First-principles data

TiPtSi (space group P63mc) by PET-OMat-S (machine-learned potential) -> single-crystal elastic constant C44 66.55 GPa, Poisson's ratio (Voigt–Reuss–Hill average) 0.334, longitudinal wave velocity of the polycrystalline aggregate 5.033 km s⁻¹, v_t (polycrystal) 2.510 km s⁻¹, Debye temperature from elastic constants 335.5 K
cubic CoFeNi₄S₈ (space group No. 216) by DFT-r2SCAN (remark: metallic, and in good metals electrons carry most of the heat) -> bulk/shear modulus ratio 2.41, longitudinal speed of sound 5.41 km s⁻¹, transverse elastic wave velocity v_t 2.80 km s⁻¹, average acoustic velocity 3.13 km s⁻¹, Debye temperature 373 K, κ_L,min 0.98 W/m·K
trigonal Ag₂CdCl₉Rb₃ (space group No. 164) by r²SCAN+rVV10 -> electric field gradient V_zz at Ag -0.25 ×10²¹ V/m², asymmetry parameter of the electric field gradient at Ag 0.00, electric field gradient V_zz at Cd -0.54 ×10²¹ V/m², asymmetry parameter of the electric field gradient at Cd 0.00
monoclinic Ba₄Ni₅O₂₀Si₄ (space group No. 12) by r²SCAN+U -> maximum on-site magnetic moment 1.61 Bohr magnetons, magnetic polarization J 0.00 T, min(E_non-FM) − E_FM -5.1 meV per magnetic atom
rocksalt PbS, -0.5% (110) biaxial strain by AM05 -> V/N 26 Å3/atom; vs measured: unstrained PbS (Fm-3m): volume 25.86 Å³/atom (120 K, diffraction)
tetragonal Al₂SrTe₄ (space group No. 125), (100) face, t_film = 12.3 Å by DFT-HSE06 -> specific surface energy 0.2 J m-2
tetragonal Cl₂F₂Rb₂Zn (space group No. 139) by DFT-r2SCAN -> Zn–F nearest-neighbor distance 2.23 angstrom, Zn–Cl nearest-neighbor distance 2.33 angstrom, Rb–F nearest-neighbor distance 2.92 angstrom
tetragonal InPSr (space group No. 129) by r²SCAN+rVV10 -> elastic constant C11 76.8 GPa, elastic constant C12 35.0 GPa, elastic constant C13 11.2 GPa, elastic constant C33 98.7 GPa, elastic constant C44 19.6 GPa, elastic constant C66 40.4 GPa
tetragonal GePd₄Sr₂Zn₃ (space group No. 115) by DFT-r2SCAN -> electric field gradient V_zz at Sr 0.63 ×10²¹ V/m², asymmetry parameter of the electric field gradient at Sr 0.35, Sr quadrupolar coupling magnitude 4.64 MHz, maximum strontium nuclear quadrupole resonance (NQR) frequency 0.766 MHz, electric field gradient V_zz at Ge -1.95 ×10²¹ V/m², asymmetry parameter of the electric field gradient at Ge 0.00
monoclinic OSc₃Zr (space group No. 8), (110) face, top layer half a layer of Sc, then ScZr and, on the other side, top layer half a layer of Sc, then O by DFT-r2SCAN -> avg. surface energy γ_s 1.49 J m-2, mean tensile surface stress averaged over in-plane directions 0.7 N/m
AlPAs (As fraction 0.892) (space group No. 216), random alloy by DFT-HSE06 -> theoretical bandgap 2.1 eV
cubic Mg₆O₈Sn (space group No. 225), Mg_Sn by r²SCAN with HSE06 band edges (remark: further charges may be stable; The perfect crystal gains by a distortion that a defect or a carrier set off in another calculation, so it is probably unstable at 0 K, and these numbers are for the undistorted form) -> PL band width W(300 K) for electron capture by the -1 state 0.72 eV
monoclinic Au₄Cu₃Mn₂ (space group No. 12) by DFT-r2SCAN -> absolute value of the spin moment μ_S at the Mn site (SOC included) 4.13 Bohr magnetons, net spin moment μ_S from a spin-orbit calculation 8.65 μB per formula unit
monoclinic Cu₂HgSe₂SiTe₂ (space group No. 5), holes by r²SCAN + SOC (remark: The undoped crystal's own electrons and holes change the coefficient by 10 μV/K or more up to 10¹⁹ per cm³ at 600 K and up to 10²⁰ at 900 K, and the second set's often at heavier doping and lower temperature too. Those values, of which some even have their sign reversed, hang on the gap, and on giving electrons and holes the same relaxation time. r2SCAN usually makes a gap too narrow. HSE06 gives these bands a gap of 0.76 eV) -> maximum power factor divided by relaxation time at 300 K with a Seebeck coefficient magnitude of at least 100 μV/K 4.0 ×10¹⁰ W/(m K² s), maximum power factor divided by relaxation time at 600 K with a Seebeck coefficient magnitude of at least 100 μV/K 29 ×10¹⁰ W/(m K² s)
tetragonal AcInLi₂O₄ (space group No. 121) by DFT-r2SCAN -> occupation n_5f per Ac atom 0.5, actinium 5f band centre (filled states only, valence band top at zero) -1.55 eV, occupation n_2p per O atom 5.0, oxygen 2p band centre (filled states only, valence band top at zero) -1.28 eV
cubic MgO₂ (space group No. 205), holes by PBEsol on HSE06 bands (remark: The power factor isn't converged with the carriers' mesh of wavevectors; At their thermal speed the carriers would travel less than 0.5 nm between collisions, so transport in bands, which the calculation assumes, doesn't hold) -> phonon cutoff energy 109 meV
Mg2CdZnS4 (space group R3m) by DFT-HSE06 -> theoretical bandgap 2.1 eV
monoclinic O₅PSb (space group No. 15) by DFT-HSE06 -> theoretical bandgap 4.8 eV
tetragonal CuMnTi (space group No. 129) by DFT-PBEsol -> V/N 13 Å3/atom
K2YAcSe4 (space group P2/m) by r²SCAN+rVV10 -> electric field gradient V_zz at Y 1.94 ×10²¹ V/m², asymmetry parameter of the electric field gradient at Y 0.22, electric field gradient V_zz at Ac 11.7 ×10²¹ V/m², asymmetry parameter of the electric field gradient at Ac 0.76
monoclinic AsPPt (space group No. 14) by DFT-r2SCAN -> ε_2^inter(3 eV) 22, ε_2^inter(5 eV) 10
Sr4Hf3O10 (space group I4/mmm) by DFT-r2SCAN -> most intense Raman peak 86 cm^-1, Raman peak area percent (strongest line) 40, Raman efficiency of the strongest peak 30 ×10⁻⁹ per cm per sr, total Raman scattering efficiency S 74 ×10⁻⁹ per cm per sr, average electronic contribution to the dielectric constant 3.94
tetragonal BiCa₂OSbSr₂ (space group No. 107) by r²SCAN + SOC -> SOC-induced valence-band spin splitting 0.00 meV, conduction-band spin splitting 0.00 meV
hexagonal Al₃CoHf₃Rh₂ (space group No. 189) by SevenNet-0 (machine-learned potential) (remark: doubtful: it relaxed to a cell whose proportions differ from the given one's by over 8%) -> lowest optical phonon frequency at Γ (imaginary shown as negative) 61.00 cm^-1
tetragonal In₂LiSbTe₂ (space group No. 119) by DFT-PBEsol -> electron band mass 0.06 m₀
rhombohedral Al₂N₅Sc₂Y (space group No. 160) by SOGGA (remark: without LO-TO splitting) -> top zone-centre optical mode 690 cm^-1
orthorhombic B₂O₁₀Rb₂Si₃ (space group No. 43) by DFT-r2SCAN -> occupation n_2p per O atom 5.1, oxygen 2p band centre (filled states only, valence band top at zero) -2.62 eV
cubic perovskite F₃KMg, holes by HSE06 + SOC -> thermoelectric power at 900 K and a carrier density of 1e+18 cm⁻³ 906 μV/K, thermoelectric power at 900 K and a carrier density of 1e+19 cm⁻³ 708 μV/K, thermoelectric power at 900 K and a carrier density of 1e+20 cm⁻³ 510 μV/K, thermoelectric power at 900 K and a carrier density of 1e+21 cm⁻³ 312 μV/K
orthorhombic Gd₂O₅Zr (space group No. 63), (001) face, top layer Gd, then O by DFT-r2SCAN -> outward displacement of the outermost Gd atoms relative to the slab centre -0.22 angstrom
CuScS2 (space group Pnma) by DFT-r2SCAN -> electric field gradient V_zz at Cu -3.10 ×10²¹ V/m², asymmetry parameter of the electric field gradient at Cu 0.30, Cu quadrupolar coupling magnitude 16.5 MHz, maximum copper nuclear quadrupole resonance (NQR) frequency 8.38 MHz, electric field gradient V_zz at Sc 0.35 ×10²¹ V/m², asymmetry parameter of the electric field gradient at Sc 0.51
orthorhombic AlLa (space group No. 63) by DFT-r2SCAN -> ε_2^inter(3 eV) 12, ε_2^inter(5 eV) 6.6
Ti2PtAl (space group Immm) by DFT-r2SCAN -> occupation n_3d per Ti atom 2.9, barycentre of the filled part of the Ti 3d band referenced to the Fermi energy -1.76 eV, occupation n_5d per Pt atom 8.9, barycentre of the filled part of the Pt 5d band referenced to the Fermi energy -4.04 eV, occupation n_3p per Al atom 2.5, barycentre of the filled part of the Al 3p band referenced to the Fermi energy -3.10 eV